First-principles data

Within HSE06+SOC, electrons in SrZn2N2 (P-3m1) is found to have a thermoelectric power (TEP) at 900 K with doping of 1e+18 per cubic centimetre of -410 μV/K, a thermoelectric power (TEP) at 900 K with doping of 1e+19 per cubic centimetre of -221 μV/K and a thermoelectric power (TEP) at 900 K with doping of 1e+20 per cubic centimetre of -80 μV/K.

Within r2SCAN meta-GGA, YNiIr2B2 (Cmmm) is found to have an average partial charge on yttrium by Bader partitioning of 1.79 e, an average partial charge on nickel by Bader partitioning of -0.05 e, an average partial charge on iridium by Bader partitioning of -0.76 e and an average partial charge on boron by Bader partitioning of -0.12 e.

SrNbO3 (I4/mcm) was studied in r2SCAN meta-GGA, where its theoretical density equals 5.79 g/cc.

CoI6U (P-1) was studied in r²SCAN+U+rVV10, where its E(VB) − E(VB−1) in the spin channel of the valence-band maximum equals 0.00 eV.

Within DFT (PBEsol), neutral Ni on the Al site (next to 6 Al, 4 Mo and 2 Ni) in Al4MoNi2Ti (Pmm2) (32-atom cell) is found to have an average DOS within approximately ±0.4 eV of the Fermi level of 0.686 states/eV per atom, a spin polarization near the Fermi level of 2.20 %, a net magnetic moment of the simulation cell (spin only) of 0.802 μB and a highest spin magnetic moment among all atomic sites of 0.181 μB.

Within r2SCAN meta-GGA, As6PtRu (C2/m) is found to have a V_zz at the Ru nucleus of -1.33 ×10²¹ V/m², an asymmetry parameter of the electric field gradient at Ru of 0.53, a magnitude of the Ru quadrupole coupling constant of 14.8 MHz and a highest NQR transition frequency for Ru of 4.22 MHz.

MgZn2As2 (P-3m1) was studied in r2SCAN meta-GGA, where its rms vibrational amplitude of magnesium along a single axis at T = 298 K equals 0.131 Å, its rms vibrational amplitude of zinc along a single axis at T = 298 K equals 0.113 Å and its rms vibrational amplitude of arsenic along a single axis at T = 298 K equals 0.096 Å.

Within DFT (PBEsol), TaCl5 (tantalum(V) chloride) (C2/m) is found to have a volume of 30 Å3/atom. Experiment gives TaCl5 (C2/m) a volume of 26.38 Å³/atom (193 K, diffraction).

BaAg2SnTe4 (I222) was studied in r2SCAN meta-GGA, where its theoretical density equals 5.86 g/cc, its E_coh equals 3.16 eV/atom and its DOS at E_F equals 0.021 per eV per atom.

Cd3MgS2Te2 (Pmm2) (+1.6% biaxial strain in the (100) plane) was studied in HSE06 hybrid DFT, where its theoretical band-gap energy equals 1.6 eV.

the Se6Sn2Te(20-1) surface (C2/m) (top layer 3 Se, then Sn2Te, from the bulk band edges) was studied in r²SCAN+rVV10, where its surface ionization potential (IP) equals 5.6 eV.

NbIr (P2/m) was studied in DFT (PBEsol), where its E_f equals -0.5 eV/atom.

Within r²SCAN+rVV10, Sr2RhPdBi2 (Ibam) is found to have a magnetic moment of 0.0 Bohr magnetons per atom.

In5PtY3 (P-62m) was studied in r2SCAN meta-GGA, where its V_zz at the Y nucleus equals 2.73 ×10²¹ V/m² and its asymmetry parameter of the electric field gradient at Y equals 0.83.

3R-MoS2 (R3m) was studied in DFT-LDA, where its lowest optical phonon frequency at Γ (imaginary shown as negative) equals 294.7 cm⁻¹.

LaPd5Y4 (P4/mmm) was studied in r2SCAN meta-GGA, where its ε_1 at 633 nm equals -5.2 and its absorptive part ε_2 of the complex permittivity for 633 nm light equals 12.

C13H19ClGeN2 (P-1) was studied in r²SCAN+rVV10, where its m*_h (23° off [10−1]) equals 3.1 m_e, its m*_h (4° off [101]) equals 4.4 m_e and its hole mass 3° off the (010) normal equals 42 m_e.

Ru2Y3Zn9 (Immm) was studied in r2SCAN meta-GGA, where its ε_2 at 0.5 eV excluding the intraband (Drude) term equals 99, its ε_2 at 0.75 eV excluding the intraband (Drude) term equals 61, its ε_2 at 1 eV excluding the intraband (Drude) term equals 44, its ε_2 at 1.25 eV excluding the intraband (Drude) term equals 32, its ε_2 at 1.5 eV excluding the intraband (Drude) term equals 24 and its ε_2 at 2 eV excluding the intraband (Drude) term equals 17.

Within r2SCAN meta-GGA, CrIr2Pt (P4/mmm) is found to have a nearest-neighbour bond length d(Cr–Ir) of 2.71 Å and a nearest-neighbour bond length d(Ir–Pt) of 2.71 Å.

Within HSE06 hybrid DFT, Au5BiMg (P4/mmm) is found to have a theoretical band-gap energy of 0.0 eV.

Within r²SCAN+rVV10, In2MoO10Te2 (P21/c) is found to have a second-order elastic constant C44 of 19.9 GPa, a second-order elastic constant C55 of 32.6 GPa, a second-order elastic constant C66 of 33.9 GPa, a second-order elastic constant C15 of -8.4 GPa, a second-order elastic constant C25 of -23.1 GPa and a second-order elastic constant C35 of -11.6 GPa.

RbAgH2 (I-42d) was studied in r2SCAN meta-GGA, where its valence-band hole effective mass within the ab plane equals 1.4 m_e and its effective mass of holes in the c direction equals 0.37 m_e.

Within HSE06+BSE, CsIF6 (cesium hexafluoroiodate(V)) (R-3) is found to have a binding energy of the first direct exciton of 2.217 eV, an E_opt (first bright exciton) of 2.883 eV and a refractive index n at 589 nm with electron-hole interaction of 1.748.

non-crystalline B21Co42Fe23Si14 was studied in r2SCAN meta-GGA (remark: a learned potential made the glass), where its harmonic c_V at 100 K equals 0.223 J/g·K, its harmonic c_V at 150 K equals 0.331 J/g·K, its harmonic c_V at 200 K equals 0.402 J/g·K, its harmonic c_V at 250 K equals 0.447 J/g·K, its harmonic c_V at room temperature equals 0.477 J/g·K and its harmonic c_V at 400 K equals 0.513 J/g·K.